Be (P63/mmc): calculated and measured properties

### Shear modulus
| source | value | notes |
|---|---|---|
| DFT (r2SCAN) | 168 GPa | calculated |
| rVV10 | 161 GPa | calculated |
| HSEsol | 170 GPa | calculated |
| SCAN | 165 GPa | calculated |
| B3LYP | 163 GPa | calculated |
| PET-OMat-S (machine-learned potential) | 127 GPa | calculated |
| PBE0 | 166 GPa | calculated |
| DFT (PBE) | 158 GPa | calculated |
| hybrid DFT (HSE06) | 168 GPa | calculated |
| r²SCAN+D3 | 176 GPa | calculated |
| vdW-DF3-opt2 | 158 GPa | calculated |
| revPBE | 153 GPa | calculated |
| DFT (PBEsol) | 158.4 GPa | calculated |
| DFT (LDA) | 168 GPa | calculated |
| lab | 144.8 GPa | - |
| lab | 147 GPa | isotropic |
| lab | 140 GPa | polycrystal, extruded structural-grade beryllium |

### Transverse speed of sound
| source | value | notes |
|---|---|---|
| DFT (PBE) | 9.109 km/s | calculated |
| DFT (r2SCAN) | 9.375 km/s | calculated |
| PET-OMAD-S (machine-learned potential) | 8.359 km/s | calculated |
| MACE-MPA-0 (machine-learned potential) | 8.3 km/s | calculated |
| DFT (PBEsol) | 9.118 km/s | calculated |
| SevenNet-l3i5 (machine-learned potential) | 5.73 km/s | calculated |
| PET-OMat-S (machine-learned potential) | 8.154 km/s | calculated |
| rev-vdW-DF2 | 8.998 km/s | calculated |
| r²SCAN+D3(BJ) | 9.47 km/s | calculated |
| lab | 8.88 km/s | polycrystal, 295 K |
| lab | 8.97 km/s | polycrystal |
| lab | 8.71 km/s | - |

### C12
| source | value | notes |
|---|---|---|
| PBE0 | 33.7 GPa | calculated |
| r²SCAN+D3 | 28.2 GPa | calculated |
| optB86b-vdW | 24.6 GPa | calculated |
| rVV10 | 29.5 GPa | calculated |
| vdW-DF-cx | 20.4 GPa | calculated |
| DFT (PBE) | 31.99 GPa | calculated |
| hybrid DFT (HSE06) | 25.2 GPa | calculated |
| HSE06+D3 | 32.7 GPa | calculated |
| SevenNet-l3i5 (machine-learned potential) | 124.7 GPa | calculated |
| DFT (r2SCAN) | 27.5 GPa | calculated |
| DFT (PBEsol) | 31.41 GPa | calculated |
| r²SCAN+D4 | 27.8 GPa | calculated |
| DFT (LDA) | 31.3 GPa | calculated |
| r²SCAN+D3(BJ) | 29.98 GPa | calculated |
| lab | 26.7 GPa | hcp, single crystal, 298 K |
| lab | 27.7 GPa | hexagonal, single crystal, 150 K |
| lab | 26.8 GPa | single crystal, 300 K |

### Longitudinal speed of sound
| source | value | notes |
|---|---|---|
| PET-OMAD-S (machine-learned potential) | 12.47 km/s | calculated |
| DFT (r2SCAN) | 13.53 km/s | calculated |
| rev-vdW-DF2 | 13.13 km/s | calculated |
| r²SCAN+D3(BJ) | 13.64 km/s | calculated |
| SevenNet-l3i5 (machine-learned potential) | 10.74 km/s | calculated |
| PET-OMat-S (machine-learned potential) | 12.31 km/s | calculated |
| DFT (PBE) | 13.29 km/s | calculated |
| MACE-MPA-0 (machine-learned potential) | 13.4 km/s | calculated |
| DFT (PBEsol) | 13.27 km/s | calculated |
| lab | 12800 m/s, or 12.8 km/s | 293 K |
| lab | 12.89 km/s | polycrystal, 295 K |
| lab | 12900 m/s, or 12.9 km/s | 298 K |
| lab | 13.2 km/s | - |

### Density
| source | value | notes |
|---|---|---|
| DFT (PBE) | 1.89 g/cm³ | calculated |
| r²SCAN+rVV10 | 1.9 g/cm³ | calculated |
| DFT (r2SCAN) | 1.89 g/cm³ | calculated |
| DFT (PBEsol) | 1.905 g/cm³ | calculated |
| lab | 1.848 g/cm³ | α, hexagonal, 293 K |
| lab | 1.85 g/cm³ | α |
| lab | 1860 kg/m³, or 1.86 g/cm³ | 250 K |

### C13
| source | value | notes |
|---|---|---|
| MACE-MPA-0 (machine-learned potential) | 89.46 GPa | calculated |
| r²SCAN+rVV10 | 2.7 GPa | calculated |
| DFT (LDA) | 12.3 GPa | calculated |
| PET-OMAD-S (machine-learned potential) | 32.03 GPa | calculated |
| DFT (PBEsol) | 10.43 GPa | calculated |
| DFT (PBE) | 13.16 GPa | calculated |
| PBE0 | 5.9 GPa | calculated |
| DFT (r2SCAN) | 3.59 GPa | calculated |
| hybrid DFT (HSE06) | 8.4 GPa | calculated |
| vdW-DF3-opt2 | 13.7 GPa | calculated |
| MS2 | 16.1 GPa | calculated |
| optB86b-vdW | 12.9 GPa | calculated |
| SCAN | 11.9 GPa | calculated |
| BEEF-vdW | 11.9 GPa | calculated |
| lab | 14 GPa | hcp, single crystal |

### Poisson's ratio
| source | value | notes |
|---|---|---|
| HSEsol | 0.035 | calculated |
| PBE0 | 0.041 | calculated |
| optB88-vdW | 0.051 | calculated |
| DFT (LDA) | 0.053 | calculated |
| SCAN | 0.042 | calculated |
| vdW-DF3-opt2 | 0.05 | calculated |
| DFT (PBEsol) | 0.053 | calculated |
| r²SCANh | 0.039 | calculated |
| PET-OMat-S (machine-learned potential) | 0.109 | calculated |
| PET-OMAD-S (machine-learned potential) | 0.092 | calculated |
| DFT (PBE) | 0.057 | calculated |
| DFT (r2SCAN) | 0.039 | calculated |
| hybrid DFT (HSE06) | 0.036 | calculated |
| B3LYP | 0.044 | calculated |
| lab | 0.08 | - |
| lab | 0.033 | single crystal, Hill average of measured single-crystal constants |

### Lattice constant a
| source | value | notes |
|---|---|---|
| B3LYP | 2.265 Å | calculated |
| optB86b-vdW | 2.265 Å | calculated |
| PBE0 | 2.264 Å | calculated |
| revPBE | 2.279 Å | calculated |
| vdW-DF2 | 2.253 Å | calculated |
| DFT (r2SCAN) | 2.265 Å | calculated |
| HSE06+D3 | 2.217 Å | calculated |
| DFT (PBE) | 2.267 Å | calculated |
| BLYP | 2.268 Å | calculated |
| r²SCAN0 | 2.264 Å | calculated |
| hybrid DFT (HSE06) | 2.265 Å | calculated |
| HSEsol | 2.259 Å | calculated |
| DFT (PBEsol) | 2.257 Å | calculated |
| DFT (LDA) | 2.228 Å | calculated |
| lab | 2.285 Å | hexagonal |

### Cohesive energy
| source | value | notes |
|---|---|---|
| r²SCAN+rVV10 | 3.89 eV/atom | calculated |
| DFT (r2SCAN) | 3.8 eV/atom | calculated |
| lab | 76.6 kcal/mol, or 3.32 eV per atom | 298 K |
| lab | 324.3 kJ/mol, or 3.361 eV per atom | enthalpy of atomisation |

### Entropy at 300 K
| source | value | notes |
|---|---|---|
| DFT (r2SCAN) | 8.479 J/(K mol Be) | calculated |
| PET-OMAD-S (machine-learned potential) | 8.97 J/(K mol Be) | calculated |
| DFT (PBE) | 8.869 J/(K mol Be) | calculated |
| DFT (PBEsol) | 8.775 J/(K mol Be) | calculated |
| lab | 9.5 J/(mol K) | standard entropy, hcp, 298 K |
| lab | 2.28 cal/(mol K) | standard entropy |
| lab | 9.44 J/(mol K) | standard entropy, alpha (hcp), 298.15 K |
| lab | 10 J/(mol K) | standard entropy, hexagonal |